Table 5. First ionization potential of some elements
Element	IE (eV)
niobium (Nb)	6.76
molybdenum (Mo)	7.09
technetium (Tc)	7.12
ruthenium (Ru)	7.36